Calculated properties

- CaSb2Zn2 [P-3m1], (0001) plane strained biaxially by -0.5%: LDA calculated bandgap 0.0 eV; vs observed: unstrained CaSb2Zn2 (P-3m1): band gap = 0.26 eV (polycrystal, thermal gap from the Seebeck maximum)
- Mg2SbI [P-3m1]: HSE06 calculated bandgap 1.7 eV
- K3Mg2SbO6 [C2/m]: HSE06 calculated bandgap 5.0 eV
- Bi2ZrB2O8 [R-3m]: HSE06 calculated bandgap 4.3 eV
- lithium hexafluoroniobate (LiNbF6) [R-3]: HSE06 calculated bandgap 7.6 eV
- CuBe2GaS4 [I-4]: HSE06 calculated bandgap 3.4 eV
- AgLiO4S [I-4]: HSE06 calculated bandgap 4.5 eV
- barium chlorite (Ba(ClO2)2) [Imm2]: GW (G0W0@r2SCAN) calculated bandgap 5.1 eV
- La2O6ScTi [I4/m]: HSE06+D3(BJ)-ATM calculated bandgap 0.0 eV
- TiGeSi, (010) film, about 9 Å thick (on the ordered crystal's own axes), with Pd for the outermost Ge: PBE calculated bandgap 0.0 eV
- Ba2GeSiO6 [Cm]: HSE06 calculated bandgap 5.4 eV
- calcium hydride (CaH2) [Fm-3m]: PBE+SOC (remark: doubtful: the gap is so narrow that the bands may be crossed or inverted) calculated bandgap 0.1 eV
- NNi2Ta4 [Fd-3m]: r²SCAN calculated bandgap 0.0 eV
- K2O3Pt [C2/m]: HSE06 calculated bandgap 2.5 eV
- ClF2Li [R-3m]: DD-r2SCANH calculated bandgap 5.6 eV
- tungsten tetraboride (WB4) [Immm], (001) plane strained biaxially by +0.75%: PBE calculated bandgap 0.0 eV
- Cu3O5Sr2 [Immm]: vdW-DF-cx calculated bandgap 0.0 eV
- Al2GaNP2 [P3m1], (0001) plane strained biaxially by -2.25%: WC calculated bandgap 0.0 eV
- CuKNa4Sb2 [R-3m]: PBEsol calculated bandgap 0.6 eV
- AlInN2 [P3m1]: GW (G0W0@PBE) calculated bandgap 1.9 eV; vs observed: Al0.5In0.5N (alloy, wurtzite, P63mc): optical gap = 2.56 eV (film, sputtered on sapphire, degenerate n-type 10^20-10^21 cm-3, Burstein-Moss shifted)
- rock-salt magnesium sulfide, under 5 GPa pressure: HSE06@PBE calculated bandgap 4.0 eV
- CuInSnTe4 [I-4]: HSE06 calculated bandgap 0.9 eV
- BO3Rh [R-3c]: r²SCAN calculated bandgap 1.6 eV
- F6Fe2Na [P2]: r2SCAN+U calculated bandgap 0.7 eV
- epsilon-titanium hydride, strained +2.25% in shear between [001] and [110]: r²SCAN calculated bandgap 0.0 eV; vs observed: unstrained TiH2 (Fm-3m): band gap = 0 eV (metallic, no gap)
- K2P2Pt [Cmcm]: DD-r2SCANH with spin-orbit coupling calculated bandgap 1.3 eV
- MgPtO3 [R-3]: r2SCAN+rVV10 calculated bandgap 2.5 eV
- Na2Be2AsSb [P-6m2]: SCAN calculated bandgap 1.0 eV
- Ag2PdSn [Fm-3m]: LDA calculated bandgap 0.0 eV
- CdCl2O2Pb2 [C2/m]: r2SCAN+rVV10 calculated bandgap 2.7 eV
- CRuS [Pmn21]: PBE calculated bandgap 0.0 eV
- Br2Cs2I2Mg [I4/mmm]: HSE06 calculated bandgap 4.2 eV